Ca3 O14 Sc3 Sn2 Ta1 [P321, No. 150] (at a pressure of 6 GPa) was studied in SevenNet-l3i5 (machine-learned potential), where its volume equals 13.6 Å³/atom. Al1 In1 La1 Y1 [F$\bar{4}$3m, No. 216] was studied in HSE06, where its volume equals 27.1 Å³/atom. Within r2SCAN+D3(BJ), Nb2 Pd1 S6 [C2/m, No. 12] (+1% strain applied along the [010] axis) is found to have a volume of 19.4 Å³/atom. Au1 In1 Sc1 [P6$_{3}$/mmc, No. 194] was studied in r²SCAN, where its volume equals 20.2 Å³/atom. Ag1 Ba1 P1 Te4 [I$\bar{4}$, No. 82] was studied in r²SCAN, where its volume equals 39.7 Å³/atom. Within r2SCANh, trirutile-type magnesium bismuthate is found to have a volume of 12.5 Å³/atom. Within PBEsol, BaCu2TiS4 [I222] (at 3 GPa) is found to have a volume of 20.3 Å³/atom. As measured, K2Sn2O3 (R-3m) has a volume of 21.28 Å³/atom (diffraction). Within r²SCAN, K2Sn2O3 [I213] is found to have a volume of 20.9 Å³/atom. Ca2PtAuP2 [P-6m2] (+3% biaxial strain in the (001) plane) was studied in HSE06, where its volume equals 21.3 Å³/atom. Within r²SCAN, V3Mn4Ga [Pmmm] is found to have a volume of 13.6 Å³/atom. As2 Ge1 Te4 [R$\bar{3}$m, No. 166] was studied in r2SCAN+rVV10, where its volume equals 28.0 Å³/atom. Within optB86b-vdW, Au2 Ga2 In1 [P6$_{3}$/mmc, No. 194] is found to have a volume of 20.4 Å³/atom. In experiments on C23H11F5O2S2 (P-1) at ambient pressure, the volume is 11.21 Å³/atom (293 K, diffraction). Within r2SCAN+D3(BJ), C23H11F5O2S2 [P-1] (at 1 GPa) (remark: doubtful: the cell isn't fully relaxed) is found to have a volume of 9.9 Å³/atom. Within r²SCAN, Au2 Ga1 In1 Y1 [P4/nmm, No. 129] is found to have a volume of 21.1 Å³/atom. As1 Cu1 Pt2 [Fm$\bar{3}$m, No. 225] was studied in LDA, where its volume equals 14.1 Å³/atom. Within r²SCAN, Al5 Ga3 N8 [P1, No. 1] (58% unlike-species pairs, P1 ordering) is found to have a volume of 10.8 Å³/atom.